Antimony
Ionization potential: 8.61 eV

Tellurium
Ionization potential: 9.01 eV

Iodine
Ionization potential: 10.45 eV

Xenon
Ionization potential: 12.13 eV

Cesium
Ionization potential: 3.89 eV

Barium
Ionization potential: 5.21 eV